DFT results

niobium dioxide bromide (P4/nmm); HSE06; calculated band gap 2.5 eV
molybdenum phosphide (I41md), on the lattice of TaP; PBEsol; calculated band gap 0.0 eV; vs measured: unstrained MoP (P-6m2): band gap = 0 eV (a metal, no gap)
TaVO5 (Pm); HSEsol; calculated band gap 1.7 eV
rhombohedral Bi (R-3m); r2SCAN+D3(BJ); calculated band gap 0.0 eV; vs measured: smallest direct gap = 0.01 eV (semimetal, gap at L point, approximate)
boron phosphide (P3m1); HSE06; calculated band gap 2.0 eV; vs measured: BP (zinc blende, F-43m): band gap = 2.0 eV
NaSiO2(OH) (P1); HSE06; calculated band gap 6.6 eV
Pb2ZrRuO6 (P4/mmm); WC; calculated band gap 0.0 eV
magnesium zirconate (Cm); revPBE; calculated band gap 3.1 eV